DFT results

We ran DFT-HSE06 on BiAsS<sub>4</sub> [P2<sub>1</sub>, #4] and found that its calculated least direct gap is 2.56 eV and its calculated band gap with spin-orbit coupling is 1.84 eV.
When Ca<sub>2</sub>InRuO<sub>6</sub> [P2<sub>1</sub>/c, #14] is calculated with DFT-HSE06, the calculated least direct gap is 2.55 eV.
When magnesium selenite [Pnma, #62] is calculated with DFT-HSE06, the calculated least direct gap is 6.40 eV and the calculated band gap with spin-orbit coupling is 6.24 eV.
When CaCoN [P4<sub>2</sub>/mmc, #131] is calculated with DFT-r2SCAN, the calculated least direct gap is 0.19 eV.
When Ba<sub>2</sub>Cu<sub>3</sub>O<sub>4</sub>I<sub>2</sub> [I4/mmm, #139] is calculated with DFT-HSE06, the calculated least direct gap is 2.19 eV.
We ran DFT-HSE06 on bowieite (rhodium(III) sulfide) and found that its calculated least direct gap is 1.21 eV. As measured, it has a band gap of 0.8 eV (orthorhombic, thermal gap).
We ran DFT-HSE06 on KInS2 [C2/c] and found that its calculated least direct gap is 3.24 eV and its calculated band gap with spin-orbit coupling is 3.22 eV.
When CdSnSbP [Cc] is calculated with DFT-HSE06, the calculated least direct gap is 0.58 eV and the calculated band gap with spin-orbit coupling is 0.50 eV.
We ran DFT-HSE06 on K<sub>2</sub>MnZr<sub>2</sub>Te<sub>6</sub> [C2/m, #12] and found that its calculated least direct gap is 0.93 eV and its calculated band gap with spin-orbit coupling is 0.63 eV.
When Ni<sub>2</sub>GaSeS<sub>2</sub> [P1, #1] is calculated with DFT-HSE06, the calculated least direct gap is 1.32 eV.
We ran DFT-HSE06 on NbAsO<sub>4</sub> [P-1, #2] and found that its calculated least direct gap is 4.06 eV and its calculated band gap with spin-orbit coupling is 3.80 eV.
We ran DFT-HSE06 on AcZn$_2$KF$_8$ [I$\bar{4}$, no. 82] and found that its calculated least direct gap is 7.59 eV, its calculated band gap with spin-orbit coupling is 7.52 eV and its calculated least direct gap with spin-orbit coupling is 7.52 eV.
When LaLuSi2Se6 [R3] is calculated with DFT-r2SCAN, the calculated least direct gap is 1.72 eV.
We ran DFT-HSE06 on Pr<sub>2</sub>ZnGeO<sub>6</sub> [R-3, #148] (remark: 4f levels left out) and found that its calculated least direct gap is 5.34 eV.
We ran DFT-HSE06 on Se [Cc] and found that its calculated least direct gap is 2.40 eV and its calculated band gap with spin-orbit coupling is 2.09 eV. Experimentally, Se (P3221) has a smallest direct gap of 1.95 eV (at an unstated temperature). Experimentally, Se (hexagonal selenium, P3121) has a band gap of 1.8 eV (quoted experimental value).
When BaP3 [C2/m] is calculated with DFT-HSE06, the calculated least direct gap is 1.07 eV and the calculated band gap with spin-orbit coupling is 0.95 eV.
We ran DFT-HSE06 on Ba<sub>2</sub>PbTiO<sub>6</sub> [Fm-3m, #225] and found that its calculated least direct gap is 3.00 eV.
We ran r2SCAN+rVV10 on Ga<sub>2</sub>ThCl<sub>6</sub> [P2<sub>1</sub>/c, #14] and found that its calculated least direct gap is 4.04 eV and its calculated band gap with spin-orbit coupling is 3.95 eV.
We ran DFT-HSE06 on As1 Br1 Cd2 [I-42d] and found that its calculated least direct gap is 1.45 eV and its calculated band gap with spin-orbit coupling is 1.35 eV.
When Cs2Zn(SO4)2·6H2O [P21/c] is calculated with DFT-HSE06, the calculated least direct gap is 6.76 eV and the calculated band gap with spin-orbit coupling is 6.76 eV.
When RbPaTe<sub>3</sub> [P6<sub>3</sub>/mmc, #194] is calculated with DFT-HSE06, the calculated least direct gap is 0.15 eV, the calculated band gap with spin-orbit coupling is 0.27 eV and the calculated least direct gap with spin-orbit coupling is 0.27 eV.
When LiVOsGe [F-43m] is calculated with DFT-r2SCAN, the calculated least direct gap is 1.10 eV and the calculated band gap with spin-orbit coupling is 0.32 eV.
We ran DFT-r2SCAN on TiIrSn [Cm, #8] and found that its calculated least direct gap is 0.87 eV and its calculated band gap with spin-orbit coupling is 0.50 eV.
We ran DFT-HSE06 on BaSnS<sub>3</sub> [C2/c, #15] and found that its calculated least direct gap is 2.04 eV, its calculated band gap with spin-orbit coupling is 1.72 eV and its calculated least direct gap with spin-orbit coupling is 2.05 eV.